{"formula": "zinc chromium nitride (ZnCrN₂)", "sg": "Pna2₁", "case": "(100) slab, terminated by ZnCrN₂ over ZnCrN₂", "xc": "r2SCAN", "outward relaxation of surface N atoms relative to the slab center [Å]": -0.11, "outward relaxation of surface Cr atoms relative to the slab center [Å]": -0.08, "outward relaxation of surface Zn atoms relative to the slab center [Å]": -0.33}
{"formula": "Zr10Sn3Bi3", "sg": "P-62m", "xc": "r2SCAN", "CIELAB lightness": 76, "CIELAB red-green coordinate a*": -3, "CIE 1976 b* coordinate": 5, "C* (CIELAB color)": 6}
{"formula": "CaRh₂Al₉ intermetallic", "sg": "P6/mmm", "xc": "r2SCAN", "Ca 3d contribution to N(EF) in states per eV per Ca atom": 0.14, "Rh 4d contribution to N(EF) in states per eV per Rh atom": 0.093, "Al 3p contribution to N(EF) in states per eV per Al atom": 0.11}
{"formula": "lanthanum zirconium indium oxide (La₂ZrInO)", "sg": "P4/mmm", "xc": "MACE-MPA-0 (machine-learned potential)", "C44 [GPa]": 42.72, "νH": 0.321, "polycrystalline longitudinal sound velocity [km/s]": 4.084, "transverse acoustic velocity vT in polycrystalline form [km/s]": 2.097, "Debye temperature ΘD from the average sound velocity [K]": 243.4}
{"formula": "LiMg₈Mn₂ScV₃O₁₅", "sg": "Cm", "xc": "r²SCAN+U", "E_compound − E_competing phases [meV per atom]": 41}
{"formula": "In3GaN4", "sg": "Cm", "case": "electrons", "xc": "HSE06+SOC", "Seebeck coefficient α for a doping density of 1e+18/cm³ at room temperature [μV/K]": -205, "Seebeck coefficient α for a doping density of 1e+19/cm³ at room temperature [μV/K]": -68}
{"formula": "calcium lanthanum cobalt boride (CaLaCo₄B₄)", "sg": "P4/mmm", "xc": "r2SCAN", "B 2p electron count per atom (filled states)": 2.6, "barycentre of the filled part of the B 2p band referenced to the Fermi energy [eV]": -3.39}
{"formula": "AgNpH₂Cl₈", "sg": "P-1", "xc": "r²SCAN+rVV10", "heat of formation [eV atom⁻¹]": -1.2}
{"formula": "Ca₄N₂ClI", "sg": "R-3m", "xc": "r2SCAN", "average volume per atom [Å3/atom]": 21}
{"formula": "thallium dysprosium selenide (TlDySe₂)", "sg": "R-3m", "case": "Va_{Tl} defect, growth conditions most conducive to defect formation", "xc": "r²SCAN+rVV10 with HSE06 band edges", "formation energy (charge 0, Fermi level at VBM) [eV]": 0.22, "formation energy (charge -1, Fermi level at VBM) [eV]": 0.23}
{"formula": "magnesium scandium aluminum oxide (MgScAlO₄)", "sg": "R3m", "experiment": "MgScAlO4 (rhombohedral YbFe2O4-type layered, R-3m): bulk modulus = 143 GPa (300 K, high-pressure synchrotron powder XRD)", "xc": "r2SCAN", "theoretical direct band gap deformation potential ∂Eg,dir/∂ln V [eV]": -6.65, "bulk modulus (K) [GPa]": 180}
{"formula": "Cu₂InAlS₂Se₂", "sg": "P1", "xc": "PET-MAD-S 1.6 (machine-learned potential)", "heat of formation [eV atom⁻¹]": -0.7}
{"formula": "InTeS", "sg": "Cmcm", "xc": "r²SCAN+rVV10", "unscreened intraband plasma energy [eV]": 3.95, "unscreened plasma energy (minimum over polarisation directions) [eV]": 0.67, "lowest volume plasmon energy Ep [eV]": 15.86, "interband transition threshold [eV]": 0.47, "solar absorptance of an opaque sample [%]": 60, "luminous transmittance T_lum for a 10 nm thin film [%]": 42}
{"formula": "MnIr₆Ga₅ intermetallic", "sg": "Immm", "xc": "r2SCAN", "d ln μ/d ln V of the magnetic moment μ": 0.30, "bulk modulus (K) [GPa]": 243}
{"formula": "Sc₄PtAl₃ intermetallic", "sg": "P4/mmm", "xc": "r2SCAN", "Fermi-level density of states g(EF) in the presence of SOC [per eV per atom]": 0.36, "atomisation energy per atom including spin-orbit effects [eV atom⁻¹]": 4.68}
{"formula": "InAl₄P₂Sb₃", "sg": "R3m", "xc": "r2SCAN", "lowest ω_opt(Γ) (< 0 if imaginary) [cm⁻¹]": 33.68, "isotropic average of the lattice thermal conductivity tensor at room temperature [W m-1 K-1]": 15.56, "κL (⊥ c, 300 K) [W m-1 K-1]": 20.07, "orientation-averaged phonon thermal conductivity at room temperature for isotopically pure material [W m-1 K-1]": 15.77}
{"formula": "strontium gallium sulfide (Sr₂Ga₂S₅)", "sg": "Pbca", "xc": "r2SCAN", "⟨V_Bader⟩(Sr) [Å^3]": 19.2, "⟨V_Bader⟩(Ga) [Å^3]": 12.3, "⟨V_Bader⟩(S) [Å^3]": 29.9}
{"formula": "paramontroseite vanadium dioxide", "case": "(010) in-plane biaxial strain of -2.4%", "xc": "SevenNet-0 (machine-learned potential)", "remark": "doubtful: it relaxed to a cell whose proportions differ from the given one's by over 8%", "lowest ω_opt(Γ) (< 0 if imaginary) [cm⁻¹]": 47.41}
{"formula": "magnesium lutetium iridium oxide (MgLu₂IrO₆)", "sg": "R-3", "case": "using the MgLu₂CoO₆ cell parameters", "xc": "r²SCAN+rVV10", "near-Fermi-level density of states (DOS, window half-width ≈ 0.2 eV) [states/eV per atom]": 0.397, "spin polarization near the Fermi level [%]": -87.96, "largest single-site spin moment (m_max) [μ_B]": 0.489}
{"formula": "Nb₃IrPt₂ intermetallic", "sg": "P4/mmm", "xc": "r2SCAN", "ωp [eV]": 6.27, "rms band velocity at the Fermi level [×10⁵ m/s]": 6.29, "product of electrical resistivity ρ and carrier mean free path λ [×10⁻¹⁶ Ω m²]": 8.29, "minimum plasma frequency [eV]": 4.68, "highest plasma frequency ωp in any direction [eV]": 6.93, "product of bulk resistivity and mean free path (ρ0λ) along the optimal axis [×10⁻¹⁶ Ω m²]": 6.70}
{"formula": "2H-aluminum nitride", "case": "Fe_{Al} defect", "xc": "r²SCAN with HSE06 band edges", "E_ZPL (hole capture, initial charge -1) [eV]": 3.74, "reorganisation energy λ for hole capture by a centre of charge -1 [eV]": 0.62, "average phonon energy for hole capture in charge state -1 [meV]": 84, "lower limit on the Huang–Rhys factor for hole capture by a center of charge -1": 7.4, "classical barrier height Eb for nonradiative h⁺ capture at q = -1 [eV]": 3.91, "photoluminescence peak energy for radiative recombination of a valence-band hole with the defect in charge state -1 [eV]": 3.12}
{"formula": "SbS₂", "sg": "C2/m", "case": "(11-2) slab", "xc": "r²SCAN+rVV10", "surface energy [J/m²]": 0.4}
{"formula": "niobium cobalt boride (Nb₃Co₄B₇)", "sg": "Cmcm", "xc": "r2SCAN", "ε′(633 nm)": 1.3, "optical dielectric constant (imaginary part, 633 nm)": 24}
{"formula": "gasparite-(La) (lanthanum arsenate)", "case": "holes", "xc": "r²SCAN+SOC", "Seebeck coefficient α for a doping density of 1e+18/cm³ at room temperature [μV/K]": 656, "Seebeck coefficient α for a doping density of 1e+19/cm³ at room temperature [μV/K]": 458, "Seebeck coefficient α for a doping density of 1e+20/cm³ at room temperature [μV/K]": 264, "Seebeck coefficient α for a doping density of 1e+21/cm³ at room temperature [μV/K]": 96}
{"formula": "barium calcium germanide (BaCa₃Ge₂)", "sg": "Pmc2₁", "xc": "r²SCAN+SOC", "valence-band spin splitting [meV]": 4, "k-linear spin-splitting coefficient of the valence band [eV Å]": 0.30, "conduction band spin-splitting energy [meV]": 0.00, "linear spin-splitting coefficient of the conduction band [eV Å]": 0.08}
{"formula": "Hf₂IrPt₅ intermetallic", "sg": "Pbam", "xc": "r2SCAN", "Hf 5d contribution to N(EF) in states per eV per Hf atom": 0.086, "Ir 5d contribution to N(EF) in states per eV per Ir atom": 0.79, "Pt 5d contribution to N(EF) in states per eV per Pt atom": 0.42}
{"formula": "CsRb₂TaPo₄", "sg": "I-42m", "xc": "r²SCAN+rVV10", "remark": "One compound that might be among its lowest competing phases, Ta21Po13 (structure by analogy, space group P6mm, with 136 atoms in its primitive cell), went uncalculated, so the energy above the hull may be too low", "E_above_hull [meV per atom]": 24}
{"formula": "Fe₆Ge₂Si", "sg": "P-62m", "xc": "r²SCAN+DMFT at 600 K with a fixed double counting", "magnetic-ion contribution to the states at the poorer edge of the DMFT gap (0 if there is no gap or a wide band sets it) [%]": 0.00, "average long-lived magnetic moment of the Fe atoms from DMFT [μ_B]": 1.39}
{"formula": "Ba2Cu(AsO4)2", "sg": "C2/m", "case": "at 300 K", "xc": "r2SCAN", "wavenumber below which vibrational modes carry 50% of the heat current [cm⁻¹]": 47, "wavenumber below which vibrational modes carry 90% of the heat current [cm⁻¹]": 266}
{"formula": "Ba2Cu6GaSi", "sg": "R-3m", "xc": "r2SCAN", "σ_abs/V for a small spherical nanoparticle in water at λ = 400–700 nm [μm²/μm³]": 25, "σ_abs/V for a small spherical nanoparticle in water at λ = 700–1350 nm [μm²/μm³]": 6.0}
{"formula": "Ca2NiPt2", "sg": "Immm", "xc": "r2SCAN", "maximum phonon energy [meV]": 34}
{"formula": "Re₂SCl₈", "sg": "C2/m", "xc": "r²SCAN+rVV10", "average volume per atom [Å3/atom]": 27}